* La12MgCu5 (space group Immm): DFT (r2SCAN) nearest neighbours (Cu–Cu) 2.55 Å, nearest neighbours (La–Cu) 2.92 Å, nearest neighbours (La–Mg) 3.58 Å
* delta-SrSiO3, N-on-O substitution (NO), 2i site at (0.44, 0.69, 0.86): r2SCAN with HSE06 band edges transition level below conduction band (+1/0) 5.86 eV, transition level above valence band (0/-1) 2.50 eV, transition level below conduction band (0/-1) 3.69 eV
* cubic Laves phase ZrCo2: BLYP energy of formation -0.33 eV per atom [measured: formation enthalpy -107 kJ/mol (298 K, direct synthesis calorimetry)]
* orthorhombic Sc2Se (space group Pnma): DFT (r2SCAN) states at the Fermi level 0.72 per eV per atom
* tetragonal Gd2O2Te (space group I4/mmm), absolute temperature 300 K: DFT (r2SCAN) median free path (heat carriers) 6.5 nm, median speed (heat carriers) 2.4 km/s, median lifetime (heat carriers) 3.2 ps
* tetragonal Ba2SrZn (space group P4mm): DFT (r2SCAN) electrons outside the atoms per formula unit 0.04
* tetragonal ScNbCoRu (space group P4mm): DFT (r2SCAN) interband ε2 (0.5 eV) 36, interband ε2 (0.75 eV) 13, interband ε2 (1 eV) 13, interband ε2 (1.25 eV) 20, interband ε2 (1.5 eV) 23, interband ε2 (2 eV) 22
* tetragonal Na2CuSbS4 (space group I-42m): DFT (r2SCAN) energy of formation -0.67 eV per atom
* monoclinic HfTaTeSSe2 (space group C2/m), +1.6% biaxial strain parallel to (010): rev-vdW-DF2 density of states within about 0.4 eV of the Fermi level 0.411 states/eV per atom, energy relative to the unstrained cell 2.867 meV/atom, mean in-plane stress, positive in tension 1.201 GPa
* monoclinic TiMo3SSe7 (space group Cm): r2SCAN+rVV10 density of states within about 0.4 eV of the Fermi level 0.319 states/eV per atom
* monoclinic MnScN2 (space group C2/m): DFT (r2SCAN) mean Bader charge (Mn) 1.52 e, mean Bader charge (Sc) 1.88 e, mean Bader charge (N) -1.70 e
* Li3N (space group P6/mmm): hybrid DFT (HSE06) calculated least direct gap 2.22 eV
* orthorhombic CrRhIr2 (space group Amm2): DFT (r2SCAN) mean Bader charge (Cr) 1.09 e, mean Bader charge (Rh) -0.19 e, mean Bader charge (Ir) -0.45 e
* monoclinic Li4Ni3Mn(PO4)4 (space group Pm): HSE06, on the structure from r2SCAN+U, of the electrons alone, at long wavelengths birefringence 0.021, refractive index 1.715
* wurtz-stannite Cu2HgSiSe4, Li-on-Hg substitution (LiHg): hybrid DFT (HSE06) transition level above valence band (0/-1) 0.04 eV, transition level below conduction band (0/-1) 1.01 eV
* tetragonal TaAs (space group I41md): DFT (r2SCAN) thermal expansion at 300 K (a) 6.2 ppm/K, thermal expansion at 300 K (b) 6.2 ppm/K, thermal expansion at 300 K (c) 5.7 ppm/K
* rhombohedral Ni2Cu4Al (space group R3m), -2.4% biaxial (0001) strain at constant perpendicular cell length: DFT (PBEsol) net moment 0.04 μB per atom
* (0001)-oriented trigonal W2MoSe6 surface (space group P3m1), outermost layer Se, subsurface Mo, Se and Se, from the bulk band edges: hybrid DFT (HSE06) surface ionization energy 5.30 eV
* tetragonal SrPd2ZnGa (space group I-4m2): DFT (r2SCAN) absorption of a small sphere in water (400 to 700 nm) 28 μm²/μm³, absorption of a small sphere in water (700 to 1350 nm) 3.9 μm²/μm³
* trigonal BiPd2Se3 (space group P-3m1): DFT (r2SCAN) electrons per atom (filled shells, Se 4p) 4.4, band centre from the Fermi level (filled shells, Se 4p) -3.52 eV
* RhIr2InB (space group P4/mmm): DFT (r2SCAN) field gradient's asymmetry (B) 0.00
* monoclinic BaCa(BO3)F (space group Cm): DFT (r2SCAN) (remark: signs depend on the cell's orientation) second-harmonic coefficient (d32) -0.95 pm/V, second-harmonic coefficient (d31) 0.94 pm/V, second-harmonic coefficient (d11) 0.22 pm/V, second-harmonic coefficient (d13) -0.14 pm/V, second-harmonic coefficient (d12) -0.14 pm/V, second-harmonic coefficient (d33) 0.04 pm/V
* rhombohedral Y3ZrNi8 (space group R3m): DFT (r2SCAN) elastic constant (C11) 226 GPa, elastic constant (C12) 101 GPa, elastic constant (C13) 93.1 GPa, elastic constant (C33) 231 GPa, elastic constant (C44) 54.9 GPa, elastic constant (C14) -10.6 GPa
* monoclinic BiGaIr2S6 (space group P21/m), Mg-on-Ga substitution (MgGa): r2SCAN with HSE06 band edges transition level above valence band (0/-1) 0.04 eV, transition level below conduction band (0/-1) 1.61 eV
* rhombohedral Ta2CoAl3 (space group R-3m), at a pressure of 10 GPa: DFT (PBEsol) volume 13.7 Å³ per atom
* hexagonal HfCrSi (space group P-62m): DFT (r2SCAN) net moment 0.61 μB per atom
* hexagonal YTe (space group P-6m2): r2SCAN+rVV10 daylight through a 10 nm film 47 %, width of hyperbolic range 0.00 eV, mean interband ε2 from 800 to 2500 nm 2.4
* monoclinic CsNaZnH4 (space group P21/m): DFT (r2SCAN) nearest neighbours (Zn–H) 1.63 Å, nearest neighbours (Na–H) 2.32 Å, nearest neighbours (Cs–H) 2.89 Å
* C10H10N4 (space group P-1): hybrid DFT (HSE06) calculated band gap 3.67 eV
* monoclinic Sr2PtSnO6 (space group P21/c): DFT (r2SCAN) (remark: without LO-TO splitting) top optical phonon 727 cm⁻¹
* rhombohedral CuSn2SeS3 (space group R-3m): DFT (r2SCAN) mean Bader basin volume (Cu) 14.7 Å³, mean Bader basin volume (Sn) 16.8 Å³, mean Bader basin volume (Se) 29.5 Å³, mean Bader basin volume (S) 25.6 Å³
* tetragonal Y2CuHfO6 (space group P4/mmm): DFT (r2SCAN) (remark: the magnetic order is undecided) largest atomic moment 0.31 μB, magnetisation 0.08 T, size of the spin polarisation at Fermi level 87 %, lead of parallel spins over the best other order 4 meV per magnetic atom